RbNa2CeCl6 [R3] / DFT-HSE06 / theoretical least direct gap 4.87 eV
As3CeZn3 [Ama2, no. 40] / DFT-r2SCAN / theoretical least direct gap 0.52 eV
Al5Ba4GaMoO16 [I-4m2, no. 119] / DFT-PBEsol / theoretical least direct gap 3.92 eV / theoretical band gap with spin-orbit coupling 3.92 eV
Mn3O10Se3 [C2/m, no. 12] / DFT-HSE06 / theoretical least direct gap 2.40 eV
Na3SrEu2Sb2As [Amm2] / DFT-HSE06 / theoretical least direct gap 1.15 eV
BaPb2Te3 [Immm, no. 71] / DFT-HSE06 / theoretical least direct gap 1.93 eV / theoretical band gap with spin-orbit coupling 0.91 eV / theoretical least direct gap with spin-orbit coupling 1.01 eV
rubidium hexaiodotellurate(IV) (Rb2TeI6) [Fm-3m, no. 225] / DFT-HSE06 / theoretical least direct gap 2.10 eV / theoretical band gap with spin-orbit coupling 1.49 eV / theoretical least direct gap with spin-orbit coupling 1.81 eV; vs experiment: Rb2TeI6 (P4/mnc): optical gap = 1.43 eV (optical)
KPPtS4 [I4/mcm, no. 140] / DFT-HSE06 / theoretical least direct gap 2.98 eV / theoretical band gap with spin-orbit coupling 2.78 eV / theoretical least direct gap with spin-orbit coupling 2.94 eV
Br8CeSn2Tl [P2/m, no. 10] / DFT-HSE06 / theoretical least direct gap 3.29 eV
B2CS [I-42d, no. 122] / DFT-HSE06 / theoretical least direct gap 2.22 eV / theoretical band gap with spin-orbit coupling 2.21 eV
Mn3O9TcTi2 [P3c1, no. 158] / r2SCAN+U / theoretical least direct gap 1.86 eV
Cd2SiTe4 [I-42m] / DFT-HSE06 / theoretical least direct gap 2.38 eV / theoretical band gap with spin-orbit coupling 2.07 eV
Cu3F12RuTl2 [C2/m, no. 12] / DFT-HSE06 / theoretical least direct gap 2.56 eV
CaH6KRh [F-43m, no. 216] / DFT-HSE06 / theoretical least direct gap 4.47 eV / theoretical band gap with spin-orbit coupling 4.22 eV / theoretical least direct gap with spin-orbit coupling 4.43 eV
NO2YZr [P63cm, no. 185] / DFT-HSE06 / theoretical least direct gap 3.23 eV / theoretical band gap with spin-orbit coupling 3.20 eV
Cu6Fe2SnS8 [P-4m2] / DFT-r2SCAN / theoretical least direct gap 0.48 eV / theoretical band gap with spin-orbit coupling 0.27 eV